Computed values

[r2SCAN meta-GGA] YMg₄S₅ in I4/mmm, #139: bare intraband plasma frequency ħω_p = 2.94 eV, lowest principal unscreened plasma frequency = 0.56 eV, lowest plasmon frequency = 1.56 eV, interband transition threshold = 1.01 eV, transparency bandwidth above the plasmon resonance = 0.05 eV, solar-weighted absorptance of an optically thick sample = 73 %
[DFT (PBEsol)] MgZnO₂ in P-4m2, #115, (001) in-plane biaxial strain of +1%: lowest ω_opt(Γ) (< 0 if imaginary) = 114.7 cm-1, lattice thermal conductivity (κxx + κyy + κzz)/3 at 300 K = 29.78 W/(m·K), κph(300 K) perpendicular to the c axis = 34.00 W/(m·K), phonon thermal conductivity along the c-axis at 300 K = 21.35 W/(m·K), Tr(κL)/3 at 300 K with zero isotopic mass variance = 31.77 W/(m·K)
[r²SCAN+rVV10] NbMn₂ in I4/mmm, #139, (103)-oriented surface: surface energy σ = 2.22 J m⁻²
[r2SCAN meta-GGA] Cd4BeS5 in I-4: volume = 22.6 Å3/atom
[r²SCAN+rVV10] Cu(111) in contact with BaO-terminated BaZrO₃(001) (cubic perovskite structure) (remark: this method failed a lab check: a work of adhesion's change between two substrates): ideal work of separation (W_sep) = 0.84 J m⁻², min(W_sep, 2γ_metal) = 0.84 J m⁻², contact angle = 123 degrees
[r2SCAN meta-GGA] PbHo₂S₄ in Pnma, #62: single-axis rms displacement u_rms (Pb, 0 K) = 0.046 Å, single-axis rms displacement u_rms (Ho, 0 K) = 0.035 Å, single-axis rms displacement u_rms (S, 0 K) = 0.053 Å
[r²SCAN+U] Li₄Mn₃Fe₃Sb₂O₁₆ in P1, #1: Js = 0.12 T
[vdW-DF2] Rb₂PdF₆ in P-3m1, #164: lowest ω_opt(Γ) (< 0 if imaginary) = 73.08 cm-1
[r2SCAN meta-GGA] TaMoIr₂ in I4/mmm, #139: density of states at the Fermi level with spin-orbit coupling = 0.72 per eV per atom
[r²SCAN with spin–orbit coupling] Zr3VZn8 in R3m: anisotropy constant K = -0.0041 MJ/m³, MCA energy = -0.0049 meV per magnetic atom, spin magnetization μ₀M = 0.07 T
[MACE-MPA-0 (machine-learned potential)] ScZrCuZn in P4mm, #99: lowest ω_opt(Γ) (< 0 if imaginary) = 98.00 cm-1
[r2SCAN meta-GGA] zircon-type ThSiO₄: volume = 13.5 Å3/atom; vs observed: volume 13.43 Å³/atom (diffraction)
[r²SCAN+U] MnTi₂F₉ in C2/m, #12: net spin moment = 0.50 μB per atom
[r²SCAN+rVV10] cubic HfN(100) on cubic NbRuSb(100) (remark: this method failed a lab check: work of separation): separation work = 3.17 J m⁻²
[r2SCAN meta-GGA] Fe₂IrPt in I4/mmm, #139: maximum ρλ over the transport axes = 17.7 ×10⁻¹⁶ Ω m²
[r2SCAN meta-GGA] BaIn₂Sn₃ in P6/mmm, #191: optical dielectric constant (real part, 633 nm) = -21, absorptive part ε2 of the complex permittivity for 633 nm light = 19